Formula	Space group	System	experiment	Functional	Volume [Å^3/atom]
Na4Bi2O5	P-3m1	-	-	r2SCAN	16.9
Cu3PdO4	P2/c	-	-	r2SCAN	11.2
FKO2Sn	#123	-	-	r2SCAN	13.8
3R-MoSe2	#160	-	-	r2SCAN+D3(BJ)	20.5
cesium aluminum telluride (CsAlTe2)	#140	-	-	r2SCAN+rVV10	36.5
zinc-blende SZn	#216	-	volume = 19.78 Å³/atom (diffraction)	PBE+D3	19.4
barium manganese chromium fluoride (BaMnCrF7)	#74	-	-	PBE	17.0
Ca2H3I	#164	-	-	r2SCAN+rVV10	16.4
intermetallic BaIr2	#227	-	-	PBE	20.6
sphalerite SeZn	-	-	volume = 22.55 Å³/atom (diffraction)	PBE	23.6
Ba2BiBrCl6	#71	-	-	r2SCAN+rVV10	28.1
tungsten rhenium telluride (WReTe2)	#6	-	-	r2SCAN+rVV10	27.0
monoclinic CLi2O3	-	-	volume = 9.88 Å³/atom (diffraction)	r2SCAN	9.6
KAs4O6I	P6/mmm	-	volume = 18.45 Å³/atom (diffraction)	MS2	18.8
rubidium tin antimonide (RbSnSb)	#186	-	-	r2SCAN+rVV10	38.2
α-CTa2	-	-	volume = 13.77 Å³/atom (293 K, diffraction)	r2SCAN	13.8
sodium tungsten oxide (Na4WO5)	#79	-	-	PBE	13.3
B3 AlSb	-	at a pressure of 1 GPa	AlSb (F-43m) at ambient pressure: volume = 28.86 Å³/atom (diffraction)	rSCAN	28.8
titanium indium carbide (Ti2InC)	#194	-	-	PBEsol	14.7
titanium molybdenum boride (TiMo4B15)	#160	-	-	PBE	8.4
CsTlCl3	Fm-3m	-	-	r2SCAN	34.8
Ge4OS3	#6	[010] axis strained uniaxially by -1.6%	-	LDA	18.0
L12 TaCo3	Pm-3m	-	volume = 12.36 Å³/atom (diffraction)	optB86b-vdW	11.7
hafnium vanadium aluminum silicide (HfVAl5Si)	#25	-	-	PBE	15.6